- KZnSbS3 (space group P21/m), 121Sb Mössbauer spectrum: r2SCAN+rVV10 isomer shift against InSb (Sb) -6.68 mm/s, quadrupole coupling (Sb) 10.06 mm/s, field gradient Vzz (Sb) -22.9 ×10²¹ V/m², field gradient's asymmetry (Sb) 0.08
- hexagonal tantalum diboride: DFT (r2SCAN) thermal expansion at 300 K (a) 3.9 ppm/K, thermal expansion at 300 K (b) 3.9 ppm/K, thermal expansion at 300 K (c) 13.5 ppm/K; vs observed: linear thermal expansion coefficient = 5.85 10⁻⁶/K (polycrystal, in the basal plane, 298 to 1023 K, high-temperature X-ray diffraction), linear thermal expansion coefficient = 7.14 10⁻⁶/K (polycrystal, along c, 298 to 1023 K, high-temperature X-ray diffraction)